Calculated properties

SrYMnS4 (space group P-1) by DFT (r2SCAN) -> elastic shear modulus 26.7 GPa, E-modulus 66.4 GPa, Poisson's ratio σ 0.24, theoretical density 3.65 g/cm^3, bulk modulus B 41.4 GPa, universal anisotropy factor A_U 0.71
Zr3TaSi2 (space group Fmm2) by DFT (r2SCAN) -> elastic shear modulus 110 GPa, E-modulus 266 GPa, Poisson's ratio σ 0.21, theoretical density 7.70 g/cm^3, bulk modulus B 152 GPa, universal anisotropy factor A_U 0.13
In32SiP31 (space group P-43m) by r²SCAN+rVV10 -> elastic shear modulus 29 GPa, E-modulus 77 GPa
TiNb3V8B8C4 (space group Cmmm) by DFT (r2SCAN) -> elastic shear modulus 192 GPa, E-modulus 470 GPa
MgFeVMo3O14 (space group P1) by r²SCAN+U -> elastic shear modulus 25 GPa, E-modulus 64 GPa
PbNb5Se8 (space group C2/m) by DFT (r2SCAN) -> elastic shear modulus 34.9 GPa, E-modulus 90.2 GPa, Poisson's ratio σ 0.29, theoretical density 7.31 g/cm^3, bulk modulus B 71.1 GPa, universal anisotropy factor A_U 0.74
KH4C2PO6 (space group P2_1) by DFT (r2SCAN) -> elastic shear modulus 12.4 GPa, E-modulus 30.6 GPa, Poisson's ratio σ 0.24, theoretical density 2.11 g/cm^3, bulk modulus B 17.0 GPa, universal anisotropy factor A_U 2.0
BaMg10Au2 (space group Fmmm) by DFT (r2SCAN) -> elastic shear modulus 17.2 GPa, E-modulus 45.4 GPa, Poisson's ratio σ 0.32, theoretical density 4.24 g/cm^3, bulk modulus B 42.2 GPa, universal anisotropy factor A_U 2.2
scandium sesquioxide (space group R-3) by DFT (r2SCAN) -> elastic shear modulus 87.0 GPa, E-modulus 219 GPa, Poisson's ratio σ 0.26, theoretical density 3.72 g/cm^3, bulk modulus B 147 GPa, universal anisotropy factor A_U 0.35 [experimental value: Sc2O3 (Ia-3): shear modulus = 90.5 GPa (on a polycrystal), Young's modulus = 221 GPa, Poisson's ratio = 0.288 (polycrystal, 99.8% dense, ultrasonic pulse-echo), bulk modulus = 154 GPa; Sc2O3 (body-centred cubic, Ia-3): density = 3.864 g/cm³]
CaTe2O5 (space group Pbcn) by DFT (r2SCAN) -> elastic shear modulus 21.1 GPa, E-modulus 54.8 GPa, Poisson's ratio σ 0.30, theoretical density 4.46 g/cm^3, bulk modulus B 44.5 GPa, universal anisotropy factor A_U 1.3
NdNi9Si2 (space group I4_1/amd) by DFT (r2SCAN) -> elastic shear modulus 85.1 GPa, E-modulus 222 GPa, Poisson's ratio σ 0.30, theoretical density 8.30 g/cm^3, bulk modulus B 186 GPa, universal anisotropy factor A_U 0.00
AsSeS (space group P2_1/c) by r²SCAN+D4 -> elastic shear modulus 7 GPa, E-modulus 19 GPa
SrCu2S2 (space group Pnma) by DFT (r2SCAN) -> elastic shear modulus 36.6 GPa, E-modulus 95.2 GPa, Poisson's ratio σ 0.30, theoretical density 5.15 g/cm^3, bulk modulus B 79.1 GPa, universal anisotropy factor A_U 0.19
BaSr7Mn2Ti6O24 (space group Amm2) by r²SCAN+U -> elastic shear modulus 118 GPa, E-modulus 291 GPa, Poisson's ratio σ 0.23, theoretical density 5.38 g/cm^3, bulk modulus B 181 GPa, universal anisotropy factor A_U 0.03
Fr4MnCl6 (space group R-3c) by r²SCAN+U+rVV10 -> elastic shear modulus 9 GPa, E-modulus 23 GPa
C4H10N4Na2O7 (space group P-1) by r²SCAN+rVV10 -> elastic shear modulus 8.6 GPa, E-modulus 22.9 GPa, Poisson's ratio σ 0.33, theoretical density 1.80 g/cm^3, bulk modulus B 22.4 GPa, universal anisotropy factor A_U 3.0
TlIn3As2P2 (space group Cmm2) by DFT (r2SCAN) -> elastic shear modulus 30 GPa, E-modulus 76 GPa
Ag2CuTeSe4 (space group I-4) by r²SCAN+rVV10 -> elastic shear modulus 4.8 GPa, E-modulus 14.1 GPa, Poisson's ratio σ 0.45, theoretical density 5.80 g/cm^3
Sc4Ir2PdGa (space group R-3m) by DFT (r2SCAN) -> elastic shear modulus 46.6 GPa, E-modulus 126 GPa, Poisson's ratio σ 0.35, theoretical density 8.84 g/cm^3, bulk modulus B 138 GPa, universal anisotropy factor A_U 0.82
Sc2VPt9 (space group P4/mmm) by DFT (r2SCAN) -> elastic shear modulus 103 GPa, E-modulus 269 GPa, Poisson's ratio σ 0.31, theoretical density 17 g/cm^3, bulk modulus B 230 GPa, universal anisotropy factor A_U 0.26
CaHfPt (space group P4/nmm) by DFT (r2SCAN) -> elastic shear modulus 28 GPa, E-modulus 75 GPa
Mn3Pd7 (space group C2/m) by DFT (r2SCAN) -> elastic shear modulus 58 GPa, E-modulus 156 GPa
Co4IrAl5 (space group P4/mmm) by DFT (r2SCAN) -> elastic shear modulus 131 GPa, E-modulus 321 GPa, Poisson's ratio σ 0.23, theoretical density 7.91 g/cm^3, bulk modulus B 196 GPa, universal anisotropy factor A_U 0.22
Mg7SiN6 (space group Ibam) by DFT (r2SCAN) -> elastic shear modulus 90.1 GPa, E-modulus 220 GPa, Poisson's ratio σ 0.22, theoretical density 2.96 g/cm^3, bulk modulus B 127 GPa, universal anisotropy factor A_U 0.48